Calculated properties

HgF [I4/mmm] / B3LYP / computed electronic band gap: 3.4 eV
Zr$_2$RuSi$_2$ [Immm], +0.5% uniaxial strain parallel to [001] / GGA-PBEsol / computed electronic band gap: 0.0 eV
NbTaCo$_3$Ag [R3m] / HSE06 hybrid DFT / computed electronic band gap: 0.0 eV
KMgBi [P4/nmm], pressurized to 4 GPa / QSGW / computed electronic band gap: 1.8 eV; vs experiment: KMgBi (P4/nmm) at ambient pressure: band gap 0.02 eV (single crystal, 5.2 K, scanning tunnelling spectroscopy)
BaSrTe2 [R3m], on the lattice of BaCaTe2 / RS-DDH / computed electronic band gap: 2.5 eV
Ni2SeS [Cmm2] / HSE06 hybrid DFT / computed electronic band gap: 0.0 eV
Ba$_3$MoOSe$_4$ [P$\bar{1}$] / r2SCAN meta-GGA / computed electronic band gap: 0.0 eV
MgAl2ZrO6 [P-3m1] / B1WC / computed electronic band gap: 3.1 eV
LTO La$_2$NiO$_4$, pressurized to 5 GPa / PBEsol+DMFT / computed electronic band gap: 0.0 eV; vs experiment: La2NiO4 (Cmce) at ambient pressure: optical gap 4.0 eV (for charge-transfer excitations, at an unstated temperature)
ferroelectric LiNbO$_3$ [R3c], pressurized to 6 GPa / BLYP / computed electronic band gap: 3.5 eV; vs experiment: LiNbO3 (R3c) at ambient pressure: band gap 4.0 eV (approximate value)
Fe$_5$NiGa$_2$ [I4/mmm], -3% isotropic strain within the (100) plane / PBEsol+SOC / computed electronic band gap: 0.0 eV
cubic perovskite LaTiO$_3$, pressurized to 8 GPa / HSE06 hybrid DFT / computed electronic band gap: 0.0 eV; vs experiment: LaTiO3 (Pnma) at ambient pressure: band gap 0.1 eV (300 K, optical conductivity)
Al$_2$TeO$_6$ [P321] / r2SCAN meta-GGA / computed electronic band gap: 3.9 eV
Ca$_2$AlOsO$_6$ [P2$_1$/c] / r2SCAN meta-GGA / computed electronic band gap: 0.9 eV
AgBC4N4 [P-43m] / HSE06 hybrid DFT / computed electronic band gap: 6.0 eV
BiInO3 [C2/c] / HSE06 hybrid DFT / computed electronic band gap: 4.2 eV